When Cu4 Pd1 Sc5 (space group P4/mmm) is calculated with DFT (r2SCAN), the energy above hull is 2 meV/atom, the cohesive energy is 4.38 eV/atom, the states at Fermi level is 0.62 per eV per atom, the unenhanced Sommerfeld coefficient is 14.7 mJ/(mol K²) and the density is 5.67 g/cm³.
When Co1 Pd2 Se4 (space group C2/m) is calculated with PBEsol+DMFT, the electronic heat capacity coefficient γ is 11.571 mJ/(mol K²).
When cubic Hf3N4 (space group I-43d) is calculated with DFT (r2SCAN), the volume at 300 K is 10.91 Å³/atom, the density at 300 K is 12.86 g/cm³, the static bulk modulus is 217 GPa, the bulk modulus at 0 K is 206 GPa, the bulk modulus at 300 K is 196 GPa and the heat capacity at constant pressure at 300 K is 135.1 J/(mol K). Experimentally, it has a volume of 10.75 Å³/atom (diffraction), a density of 13.06 g/cm³ (cubic (c-Hf3N4)) and a bulk modulus of 227 GPa (powder, compression measurements).
We ran DFT (r2SCAN) on Cr1 Cu1 S3 Sr1 (space group P21/m) and found that its isochoric heat capacity (50 K) is 33.0 J/(mol K), its isochoric heat capacity (100 K) is 81.0 J/(mol K), its isochoric heat capacity (200 K) is 124.2 J/(mol K), its isochoric heat capacity (298 K) is 137.4 J/(mol K), its isochoric heat capacity (600 K) is 146.4 J/(mol K) and its isochoric heat capacity (1000 K) is 148.2 J/(mol K).
When Ga1 Rh1 (space group Pm-3m) (in the CoGa lattice) is calculated with PBEsol+DMFT, the electronic heat capacity coefficient γ is 1.250 mJ/(mol K²).
When Ge1 Mn1 Ta4 (space group P4/mcc) is calculated with DFT (r2SCAN), the energy above hull is 83 meV/atom, the cohesive energy is 6.67 eV/atom, the states at Fermi level is 0.67 per eV per atom, the unenhanced Sommerfeld coefficient is 9.54 mJ/(mol K²), the density is 14.19 g/cm³ and the formation energy with spin-orbit coupling is -0.189 eV/atom.
When Pd12 Pt1 Sn3 (space group P4/mmm) is calculated with DFT (r2SCAN), the energy above hull is 18 meV/atom, the cohesive energy is 4.41 eV/atom, the states at Fermi level is 0.44 per eV per atom, the unenhanced Sommerfeld coefficient is 16.8 mJ/(mol K²), the density is 12.05 g/cm³ and the formation energy with spin-orbit coupling is -0.368 eV/atom.
We ran DFT (r2SCAN) on Pt2AgZn (space group R-3m) and found that its energy above hull is 57 meV/atom, its cohesive energy is 4.23 eV/atom, its states at Fermi level is 0.43 per eV per atom, its unenhanced Sommerfeld coefficient is 4.04 mJ/(mol K²), its density is 15.31 g/cm³ and its formation energy with spin-orbit coupling is -0.275 eV/atom.
When Al3 Cu4 La2 Sn1 (space group P-4m2) is calculated with DFT (r2SCAN), the energy above hull is 96 meV/atom, the cohesive energy is 4.17 eV/atom, the states at Fermi level is 0.55 per eV per atom, the unenhanced Sommerfeld coefficient is 13.0 mJ/(mol K²), the density is 6.28 g/cm³ and the formation energy with spin-orbit coupling is -0.424 eV/atom.
When Pd1 Pt3 Rh3 (space group R-3) is calculated with DFT (r2SCAN), the energy above hull is 25 meV/atom, the cohesive energy is 5.36 eV/atom, the states at Fermi level is 1.31 per eV per atom, the unenhanced Sommerfeld coefficient is 21.56 mJ/(mol K²), the density is 16.16 g/cm³ and the formation energy with spin-orbit coupling is -0.007 eV/atom.
When Co13 Ir3 (space group P4/mmm) is calculated with PBEsol+DMFT, the electronic heat capacity coefficient γ is 678.9 mJ/(mol K²).
We ran r2SCAN+rVV10 on Pd1 Sn1 Te3 (space group P21/m) and found that its energy above hull is 71 meV/atom, its cohesive energy is 3.34 eV/atom, its states at Fermi level is 0.36 per eV per atom, its unenhanced Sommerfeld coefficient is 4.20 mJ/(mol K²), its density is 6.94 g/cm³ and its formation energy with spin-orbit coupling is -0.245 eV/atom.
We ran DFT (r2SCAN) on Ga6 La1 Ni1 (space group P4/mmm) and found that its energy above hull is 0.0 meV/atom, its cohesive energy is 3.72 eV/atom, its states at Fermi level is 0.25 per eV per atom, its unenhanced Sommerfeld coefficient is 4.80 mJ/(mol K²) and its density is 7.12 g/cm³.
When Ga1 Ho1 O3 (space group Pnma) is calculated with harmonic phonons in HSE06 (as a correction to r2SCAN's), the vibrational entropy at 298 K by HSE06 is 99.5 J/(mol K), the harmonic heat capacity at 298 K by HSE06 is 97.5 J/(mol K), the ratio of the lowest phonon gap's upper edge to its lower (1 if there is no gap) by HSE06 is 1.05, the highest phonon at Γ without the LO shift by HSE06 is 686 cm⁻¹, the most imaginary phonon (negative, or 0 if there is none) by HSE06 is 0 cm⁻¹ and the lowest optical phonon at Γ (negative if imaginary) by HSE06 is 85 cm⁻¹.
We ran r2SCAN, harmonic on TiBeGe (space group P63/mmc) and found that its ratio of the lowest phonon gap's upper edge to its lower (1 if there is no gap) by r2SCAN is 1.96, its zero-point energy by r2SCAN is 58.3 meV per atom and its vibrational entropy at 298 K by r2SCAN is 64.8 J/(mol K).
When Ge1 Mn1 O6 Ti2 (space group R3) is calculated with r2SCAN+U, the vibrational entropy (50 K) is 13 J/(mol K), the vibrational entropy (100 K) is 50 J/(mol K), the vibrational entropy (200 K) is 133 J/(mol K), the vibrational entropy (298 K) is 205 J/(mol K), the vibrational entropy (600 K) is 358 J/(mol K) and the vibrational entropy (1000 K) is 480 J/(mol K).
We ran DFT (r2SCAN) on Ge3 Pt1 Sr1 (space group I4mm) and found that its vibrational entropy (50 K) is 23.5 J/(mol K), its vibrational entropy (100 K) is 72.5 J/(mol K), its vibrational entropy (200 K) is 145.0 J/(mol K), its vibrational entropy (298 K) is 192.0 J/(mol K), its vibrational entropy (600 K) is 277.5 J/(mol K) and its vibrational entropy (1000 K) is 340.5 J/(mol K).
When Ga4 Rh2 Y3 (space group C2/m) is calculated with DFT (r2SCAN), the energy above hull is 52 meV/atom, the cohesive energy is 4.68 eV/atom, the states at Fermi level is 0.58 per eV per atom, the unenhanced Sommerfeld coefficient is 12.33 mJ/(mol K²) and the density is 6.99 g/cm³.
We ran DFT (r2SCAN) on BaAuIn2Al (space group I4mm) and found that its energy above hull is 45 meV/atom, its cohesive energy is 3.34 eV/atom, its states at Fermi level is 0.42 per eV per atom, its unenhanced Sommerfeld coefficient is 5.00 mJ/(mol K²), its density is 7.53 g/cm³ and its formation energy with spin-orbit coupling is -0.582 eV/atom.
When Na2NiRhO4 (space group P2/m) is calculated with r2SCAN+U, the energy above hull is 0.0 meV/atom, the states at Fermi level is 0.34 per eV per atom, the unenhanced Sommerfeld coefficient is 6.40 mJ/(mol K²) and the density is 5.39 g/cm³.
We ran PBEsol+DMFT on the (11-20) facet of Ga1 O2 Pd1 (space group R-3m) (film 4.4 angstroms in thickness) and found that its electronic heat capacity coefficient γ is 10.760 mJ/(mol K²).
When Pd2Au2Zn5 (space group P-1) is calculated with DFT (r2SCAN), the energy above hull is 42 meV/atom, the cohesive energy is 2.83 eV/atom, the states at Fermi level is 0.26 per eV per atom, the unenhanced Sommerfeld coefficient is 5.49 mJ/(mol K²), the density is 11.57 g/cm³ and the formation energy with spin-orbit coupling is -0.348 eV/atom.
We ran DFT (r2SCAN) on A15 Cr3Ir and found that its energy above hull is 89 meV/atom, its cohesive energy is 4.43 eV/atom, its states at Fermi level is 0.94 per eV per atom, its unenhanced Sommerfeld coefficient is 8.88 mJ/(mol K²), its density is 11.03 g/cm³ and its formation energy with spin-orbit coupling is -0.044 eV/atom.
When Mn1 O6 W1 Zn1 (space group P42nm) is calculated with r2SCAN+U, the vibrational entropy (50 K) is 8.1 J/(mol K), the vibrational entropy (100 K) is 33.3 J/(mol K), the vibrational entropy (200 K) is 97.2 J/(mol K), the vibrational entropy (298 K) is 155.7 J/(mol K), the vibrational entropy (600 K) is 288.0 J/(mol K) and the vibrational entropy (1000 K) is 396.0 J/(mol K).
We ran PBEsol+DMFT on Cr1 Nb3 (space group Fm-3m) and found that its electronic heat capacity coefficient γ is 14.848 mJ/(mol K²).
When La4 Si7 (space group C2/m) is calculated with DFT (r2SCAN), the energy above hull is 21 meV/atom, the cohesive energy is 5.12 eV/atom, the states at Fermi level is 0.46 per eV per atom, the unenhanced Sommerfeld coefficient is 12.0 mJ/(mol K²) and the density is 4.87 g/cm³.
We ran r2SCAN with the coupling to phonons on RuB2 (space group Pmmn) and found that its Sommerfeld coefficient γ in r2SCAN is 1.77 mJ/(mol K²). Experiment gives RuB2 (Pmmn) a Sommerfeld coefficient of 1.65 mJ/(mol K²) (from 0.085 to 3 K, from the heat capacity, on a polycrystal).
When Li1 Nd2 O6 Rh1 (space group P21/c) is calculated with DFT (r2SCAN), the energy above hull is 0.0 meV/atom, the states at Fermi level is 0.13 per eV per atom, the unenhanced Sommerfeld coefficient is 3.0 mJ/(mol K²), the density is 6.91 g/cm³ and the net moment without 4f moments is 2 μB per formula unit.
We ran PBEsol+DMFT on the (110) surface of W3Cr (space group Fm-3m) (4.4 Å film) and found that its electronic heat capacity coefficient γ is 14.192 mJ/(mol K²).
We ran DFT (r2SCAN) on Hf2As2TeS (space group Imm2) and found that its energy above hull is 99 meV/atom, its cohesive energy is 4.98 eV/atom, its states at Fermi level is 0.08 per eV per atom, its unenhanced Sommerfeld coefficient is 1.14 mJ/(mol K²), its density is 8.85 g/cm³ and its formation energy with spin-orbit coupling is -1.029 eV/atom.
When C1 N1 Ni6 Zn2 (space group P4/mmm) is calculated with DFT (r2SCAN), the energy above hull is 50 meV/atom, the cohesive energy is 4.44 eV/atom, the states at Fermi level is 0.55 per eV per atom, the unenhanced Sommerfeld coefficient is 12.9 mJ/(mol K²) and the density is 8.15 g/cm³.
We ran DFT (r2SCAN) on Bi1 Br1 O2 Sr1 (space group Cmcm) and found that its vibrational entropy (50 K) is 25.0 J/(mol K), its vibrational entropy (100 K) is 63.0 J/(mol K), its vibrational entropy (200 K) is 121.0 J/(mol K), its vibrational entropy (298 K) is 162.5 J/(mol K), its vibrational entropy (600 K) is 243.5 J/(mol K) and its vibrational entropy (1000 K) is 306.0 J/(mol K).